Computed values

| Formula | Symmetry | System | Theory | Remark | Result | measured |
|---|---|---|---|---|---|---|
| hexagonal IrTiGe | P6̄m2, No. 187 | - | DFT-PBEsol | - | energy of formation -0.8 eV per atom | - |
| ZrS3 | P21/m | +2% uniaxial strain along [100], other dimensions held | GFN1-xTB (tight binding) | doubtful: it relaxed to a cell whose proportions differ from the given one's by over 8% | energy relative to the unstrained cell 2.297 meV/atom; uniaxial stress, positive in tension 1.819 GPa | - |
| monoclinic ThTb₆Se₈ | C2/m, No. 12 | - | DFT (r2SCAN) | 4f moments left out | net moment 0.0 μB per atom | - |
| orthorhombic InZn₅Ba₁₂ | Immm, No. 71 | - | DFT (r2SCAN) | - | magnetisation 0.023 T; spin polarisation at Fermi level 21 % | - |
| IrGe/β-Ga₂O₃ (100) stack | - | - | DFT (r2SCAN) | - | interface energy 1.60 J/m² | - |
| tetragonal Co₃Ti₂Y | P4/mmm, No. 123 | - | DFT-PBEsol | without LO-TO splitting | top optical phonon 304 cm⁻¹ | - |
| monoclinic Ga₈Te₃Se₅ | Pm, No. 6 | point defect Cl_Te (site 1 of 3), 1 in 6 | HSE06+D3(BJ) | - | theoretical gap between filled and empty levels 0.000 eV | - |
| monoclinic IrSiTe | P2₁/c, No. 14 | - | DFT (r2SCAN) | - | strongest infrared line 338 cm-1; strongest infrared line's intensity 457 km/mol; total infrared intensity 1571 km/mol; highest polar longitudinal frequency 446 cm-1 | - |
| orthorhombic Ni₅Sc₆Ge | Immm, No. 71 | - | DFT (r2SCAN) | - | wavelength (dip in reflectance) 600 nm; reflectance (dip in reflectance) 33 % | - |
| orthorhombic AlMn₂Si | Pmmm, No. 47 | - | DFT (r2SCAN) | - | mean Bader charge (Mn) -0.06 e; mean Bader charge (Al) 1.03 e; mean Bader charge (Si) -0.92 e | - |
| galena (PbS) | - | - | DFT-PBEsol | - | longitudinal speed of sound 3.67 km/s; transverse speed of sound 2.06 km/s; Debye temperature 222 K | longitudinal speed of sound 3450 m/s (300 K, ultrasonic pulse-echo), transverse speed of sound 2.05 km/s (from the shear modulus and density), Debye temperature 227 K (200 K, calorimetric) |
| monoclinic CrBaF₆ | C2/m, No. 12 | - | r2SCAN+U | - | field gradient Vzz (Ba) -4.03 ×10²¹ V/m²; field gradient's asymmetry (Ba) 0.56; quadrupole coupling size (Ba) 23.0 MHz; highest NQR line (Ba) 12.1 MHz; field gradient Vzz (Cr) -11.2 ×10²¹ V/m²; field gradient's asymmetry (Cr) 0.22 | - |
| Y3PdAg2 | P-3m1 | - | HSE12s | without LO-TO splitting | top optical phonon 153 cm⁻¹ | - |
| tetragonal Co₃MoSi₅ | I4̄m2, No. 119 | - | DFT-PBEsol | - | energy of formation -0.5 eV per atom | - |
| tetragonal ZnLiFrPo₂ | I4̄m2, No. 119 | - | DFT (r2SCAN) | - | r2SCAN gap without the coupling 1.09 eV | - |
| D019 Ir₃Mo | - | +1.2% biaxial strain in the (11-20) plane | DFT-PBEsol | - | density of states within about 0.2 eV of the Fermi level 0.599 states/eV per atom; energy relative to the unstrained cell 9.542 meV/atom; mean in-plane stress, positive in tension 8.845 GPa | - |
| monoclinic RaLiB₃S₆ | Cc, No. 9 | - | DFT (r2SCAN) | - | nearest neighbours (B–S) 1.78 Å; nearest neighbours (Li–S) 2.45 Å; nearest neighbours (Ra–S) 3.27 Å | - |
| rhombohedral K₂CdC₂O₆ | R3̄m, No. 166 | - | DFT (r2SCAN) | - | electrons per atom (filled shells, O 2p) 4.9; band centre from the valence band top (filled shells, O 2p) -3.19 eV | - |
| SrPtGa | P213 | - | DFT (r2SCAN) | - | states at Fermi level with spin-orbit coupling 0.42 per eV per atom | - |
| monoclinic SiSe₂ | P2₁/c, No. 14 | point defect Br_Se, site 4e at 0.49 0.19 0.73 | r2SCAN+rVV10 with HSE06 band edges | - | unpaired electrons (charge +1) 0.00; unpaired electrons (charge 0) 1; unpaired electrons (charge -1) 0.00 | - |
| MoSTe on WSi2N4 | - | - | r2SCAN+rVV10 | - | binding energy 19.31 meV/Å²; spacing 3.646 Å; interface dipole 0.131 eV | - |
| InAsF6 | R-3 | - | DFT-PBEsol | - | volume 15 Å³ per atom | - |
| tetragonal Pt₉CrNb₂ | P4/mmm, No. 123 | - | DFT (r2SCAN) | - | magnetisation 0.27 T; spin polarisation at Fermi level 36 % | - |
| tetragonal SnHgCuAgTe₄ | I4̄, No. 82 | - | r2SCAN+rVV10 | - | states at Fermi level with spin-orbit coupling 0.02 per eV per atom | - |